crystal, symmetry, case, method, remark, ω_max(Γ) [cm-1], lab value
ZrAuZn2, "Fm-3m, cubic", -, MACE-MPA-0 (machine-learned potential), without LO-TO splitting, 187, -
W2Fe3Sb, "P63/mmc, hexagonal", -, PET-OMat-S (machine-learned potential), without LO-TO splitting, 386, -
Sc2In2AlN5, "R-3m, rhombohedral", -, GGA-PBEsol, without LO-TO splitting, 661, -
Rb2LiVO4, "Cmc21, orthorhombic", -, r²SCAN, without LO-TO splitting, 889, -
AuVS2, P63/mmc, -, r²SCAN, without LO-TO splitting, 496, -
SrRu2GeAs, "I4mm, tetragonal", -, HSE, without LO-TO splitting, 288, -
La4NS3Cl3, "P63mc, hexagonal", -, r²SCAN, without LO-TO splitting, 472, -
CuGaCr4S8, "F-43m, cubic", -, r²SCAN, without LO-TO splitting, 388, -
Cu2FeSn3S8, R-3m, -, r²SCAN+U, without LO-TO splitting, 357, -
Ag2HgSiSTe3, Cm, -, GGA-PBEsol, without LO-TO splitting, 496, -
chalcopyrite CuBS2, -, "+2.25% (100) biaxial strain, out-of-plane dimension fixed", r²SCAN, without LO-TO splitting, 619, -
Sr3CrSbO7, "I4mm, tetragonal", -, r²SCAN+U, without LO-TO splitting, 746, -
V2Si2O7, "P-1, triclinic", -, r²SCAN+U, without LO-TO splitting, 1223, -
VMoS4, "Amm2, orthorhombic", -, rVV10, without LO-TO splitting, 391, -
Mn4CoPd, P4/mmm, -, MACE-MPA-0 (machine-learned potential), without LO-TO splitting, 192, -
Hg4MgSeTe4, "R3m, rhombohedral", -, r²SCAN, without LO-TO splitting, 256, -
BaCa2SeO6, "R-3, rhombohedral", -, PET-OMat-S (machine-learned potential), without LO-TO splitting, 635, -
Al5N2As3, "Imm2, orthorhombic", keeping the Ga5N2As3 lattice, GGA-PBEsol, without LO-TO splitting, 660, -
CuBO2, "I-42d, tetragonal", -, r²SCAN, without LO-TO splitting, 940, -
Rb2AuBr, Fm-3m, -, PET-MAD-S 1.6 (machine-learned potential), without LO-TO splitting, 74, -
manganese diantimonide (MnSb2), "Pa-3, cubic", -, GGA-PBEsol, without LO-TO splitting, 223, -
TiPtGe, "P-6m2, hexagonal", -, GGA-PBEsol, without LO-TO splitting, 249, -
chlorine (Cl), "P21/c, monoclinic", -, HSE06+D3(BJ), doubtful: it relaxed to a cell whose proportions differ from the given one's by over 8%; without LO-TO splitting, 551, "Cl (Cmce): highest zone-centre phonon 540 cm⁻¹ (15 K, Raman spectroscopy)"
PdFe6, "C2/m, monoclinic", -, PET-OMat-S (machine-learned potential), without LO-TO splitting, 276, -